Formula & Space group & Case & Method & Remark & Result & measured \\
\hline
TiAg3 & P4/nmm & - & r²SCAN & - & reflectance at 450 nm 72 %; reflectance at 550 nm 74 %; reflectance at 633 nm 73 %; reflectance at 650 nm 73 % & - \\
Hf$_4$CN$_3$ & I4/mmm & - & r2SCAN+rVV10+SOC & - & mean atomic volume 12 A^3/atom & - \\
Sc2Pd9Sb & P4/mmm & - & r²SCAN & - & principal component of the electric field gradient at the scandium site 0.36 ×10²¹ V/m²; EFG asymmetry parameter η at the Sc site 0.00; Sc quadrupolar coupling constant C$_Q$ (absolute value) 1.89 MHz; frequency of the uppermost Sc NQR line 0.406 MHz; principal component of the electric field gradient at the antimony site 2.56 ×10²¹ V/m²; EFG asymmetry parameter η at the Sb site 0.00 & - \\
Hf6ON & R-3 & - & r²SCAN & - & crystal density 13.25 g/cc; energy relative to competing phases 4 meV atom⁻¹; E$_{coh}$ 6.98 eV per atom; total DOS at the Fermi energy 0.36 per eV per atom & - \\
Cr6WSi & Pm-3 & - & SevenNet-0 (machine-learned potential) & - & mean atomic volume 12 A^3/atom & - \\
GdPoAt & Pmmn & - & r2SCAN+rVV10 & - & principal component of the electric field gradient at the astatine site -31.4 ×10²¹ V/m²; EFG asymmetry parameter η at the At site 0.02 & - \\
Ru$_3$Se$_8$ & R$\bar{3}$ & - & r²SCAN & - & elastic modulus c$_{15}$ -1.3 GPa & - \\
Rh$_2$IrCu & P4/mmm & - & r²SCAN & - & free-carrier plasma energy without interband screening 6.43 eV; unscreened plasma energy (minimum over polarisation directions) 5.64 eV; position of the lowest plasmon resonance 21.81 eV; plasmonic quality factor −ε$_1$/ε$_2$ at 633 nm 0.87; solar absorptance α$_s$ (opaque) 21 %; VLT (10 nm film) 12 % & - \\
Pb2SBr2 & R-3m & - & r2SCAN+rVV10 & - & formation energy -1.0 eV per atom & - \\
carobbiite (potassium fluoride) & - & p-type carriers & r2SCAN with spin–orbit coupling & The holes are so heavy that they may hop rather than move in bands, which the calculation assumes & thermopower S with 1e+18 carriers/cm³ at 900 K 998 μV K⁻¹; thermopower S with 1e+19 carriers/cm³ at 900 K 800 μV K⁻¹; thermopower S with 1e+20 carriers/cm³ at 900 K 601 μV K⁻¹; thermopower S with 1e+21 carriers/cm³ at 900 K 403 μV K⁻¹ & - \\
MgNiMnO$_4$ & Pmma & - & r2SCAN+U & - & maximum local moment m$_{max}$ 2.66 Bohr magnetons; saturation magnetisation μ_0M_s 0.00 T; magnetic energy difference ΔE = E$_{other}$ − E$_{FM}$ (lowest-energy other order) -26 meV per magnetic atom & - \\
NaVO3 & Cc & - & r2SCAN+rVV10 & - & formation energy -2.5 eV per atom & NaVO3 (C2/c): formation enthalpy -1150 kJ/mol \\
NaLaNiWO6 & P21/m & - & HSE06 & - & largest unsigned sphere-projected magnetic moment among nickel sites 1.72 Bohr magnetons & - \\
TaMo$_{15}$ & Pm$\bar{3}$m & - & PBEsol & doubtful & elastic stiffness constant C$_{44}$ 107.7 GPa & - \\
SrPdF$_4$ & I4/mcm & at 600 kelvin & r²SCAN & - & cubic force at classical thermal amplitudes (% of harmonic) 29; percent of heat-carrying phonon scattering due to four-phonon processes 17; tunnelling contribution as a percentage of thermal conductivity 14 & - \\
VRuNiAu & Pmmm & - & WC & doubtful: it includes the strain energy of another functional's geometry & formation energy 0.0 eV per atom & - \\
NaCuMnSe$_2$ & Cm & - & HSE06 & - & largest on-site spin moment 4.388 Bohr magnetons & - \\
glassy TeO$_2$ & - & $\mathrm{Cl_{i}}$ defect & HSE06 & this method missed its lab check; a learned potential made the glass; only 2 of 6 sites gave a value & SD of vertical charge transition level from E$_{VBM}$ across defect sites (q: +1 → 0) 0.06 eV & - \\
Ba$_2$Pd$_3$P$_3$ & Immm & - & HSE06 & - & mean atomic volume 21 A^3/atom & - \\
YNi$_4$Pt & Cmmm & - & r²SCAN & - & average QTAIM charge of Y 1.81 e; average QTAIM charge of Ni -0.18 e; average QTAIM charge of Pt -1.08 e & - \\
Ba$_2$MnCl$_6$ & P2$_1$/c & - & r2SCAN+U+rVV10 & - & formation energy -2.5 eV per atom & - \\
stannite Ag2CdGeSe4 & I-42m & Sb on Ge's site, in the growth that favours it most & r2SCAN+rVV10 with HSE06 band edges & - & E$_{form}$ at the VBM (q = +1) 0.27 eV; E$_{form}$ at the VBM (q = 0) 0.94 eV; E$_{form}$ at the VBM (q = -1) 1.94 eV & - \\
amorphous Ta70Si30 oxide & - & - & r2SCAN+rVV10 & a learned potential made the glass & mass per unit volume 6.036 g/cc; modulus of elasticity 91.143 GPa; ⟨CN_cation⟩ 5.139; mean nearest-neighbour bond distance 1.866 Å; formation energy per atom -3.008 eV per atom & - \\
ScGa$_3$ & P6$_3$/mmc & - & r²SCAN & - & density of states at the Fermi level 0.31 per eV per atom & - \\